compound  symmetry  case  measured  theory  result
Nb2AuC  P63/mmc  -  -  DFT-r2SCAN  net spin moment 0.0 μB per atom
RaHf4S8  R3m  -  -  DFT-r2SCAN  V/N 28 Å3/atom
LaRu2P2  I4/mmm  -  -  revTPSS  N(E) within ~0.2 eV of EF 0.470 states/eV per atom
Sb2SeTe2  R3m  sheet, 1 layer  -  PET-OMAD-S+D3(BJ) (machine-learned potential)  cleavage energy 0.8 J/m²
ScGaN2  R3m  -  -  DFT-PBEsol  formation energy from the elements -1.1 eV atom⁻¹
ScAlN2  P-4m2  on the lattice of GaAlN2  -  DFT-PBEsol  conduction-band effective mass 0.56 m₀
Li5AgCl6  C2/m  -  -  DFT (LDA)  reciprocal of the direction-averaged inverse hole effective mass 1.614 m₀
AlB2-type zirconium diboride  P6/mmm  -1.6% biaxial strain in the (11-20) plane  unstrained ZrB2 (P6/mmm): volume 10.18 Å³/atom (diffraction)  DFT-PBE  V/N 10 Å3/atom